Computed values

Crystal	Symmetry	System	experiment	Functional	Remark	Result
Pt (100)/AgBr (100)	-	-	-	r2SCAN+rVV10	-	shortest distance across 2.83 Å; interface dipole 0.33 eV
Ag2ZnAlF7	Imma	holes	-	HSE06 with spin–orbit coupling	The holes are so heavy that they may hop rather than move in bands, which the calculation assumes	Seebeck coefficient at 900 K (doping 1e+18 per cm³) 852 μV/K; Seebeck coefficient at 900 K (doping 1e+19 per cm³) 653 μV/K; Seebeck coefficient at 900 K (doping 1e+20 per cm³) 455 μV/K; Seebeck coefficient at 900 K (doping 1e+21 per cm³) 254 μV/K
scheelite HfGeO4	-	(001)-plane biaxial strain: +1.2%	-	HSE06+BSE	-	binding energy of the lowest direct exciton 0.423 eV; energy of the lowest bright exciton 5.677 eV; refractive index at 589 nm with excitons 2.118
TlPuCl5	#15	-	-	r2SCAN+U	-	electrons per atom (filled shells, Cl 3p) 5.3; band centre from the valence band top (filled shells, Cl 3p) -1.60 eV
NaCu2MnBr6	#15	-	-	r2SCAN+U+rVV10	-	magnetisation 0.18 T; spin polarisation at Fermi level 100 %
Ti6Fe5Ge	#71	-	-	r2SCAN	-	plasma frequency 3.50 eV; rms Fermi velocity 3.87 ×10⁵ m/s; resistivity times mean free path 16.9 ×10⁻¹⁶ Ω m²; lowest plasma frequency 3.22 eV; highest plasma frequency 3.81 eV; resistivity times mean free path along best axis 14.5 ×10⁻¹⁶ Ω m²
Sr2NiPd3As4	#115	-	-	r2SCAN	-	plasma frequency 3.96 eV; rms Fermi velocity 4.66 ×10⁵ m/s; resistivity times mean free path 17.1 ×10⁻¹⁶ Ω m²; lowest plasma frequency 1.64 eV; highest plasma frequency 4.71 eV; resistivity times mean free path along best axis 12.3 ×10⁻¹⁶ Ω m²
C13H8BrN3O	#2	-	-	r2SCAN+rVV10 shifted to the HSE06 gap	-	refractive index at long wavelengths 1.91; electronic permittivity 3.65; refractive index at 589 nm 2.00; birefringence at long wavelengths 0.693; birefringence at 589 nm 0.846; onset of direct absorption at 1 per μm 3.39 eV
amorphous Ta76Ga13Nb11 oxide	-	-	-	r2SCAN	a learned potential made the glass	static dielectric constant 17.221
Rh2CrGe	#123	-	-	HSE06	-	theoretical band gap 0.00 eV
Cs3AuGe4	#59	-0.5% [010] uniaxial strain	unstrained Cs3AuGe4 (Pmmn): volume = 35.69 Å³/atom (diffraction)	r2SCAN	-	volume 36.6 Å³ per atom
Sc2NbGa3	Cmmm	-	-	r2SCAN	-	elastic constant (C11) 150 GPa; elastic constant (C12) 63.0 GPa; elastic constant (C13) 87.5 GPa; elastic constant (C22) 162 GPa; elastic constant (C23) 80.8 GPa; elastic constant (C33) 140 GPa